At the HSE06 level, c-boron nitride shows a computed smallest direct gap of 10.55 eV. In experiments on BN (hexagonal (layered), P63/mmc), the smallest direct gap is 6.42 eV (film, 300 K, photocurrent excitation spectroscopy).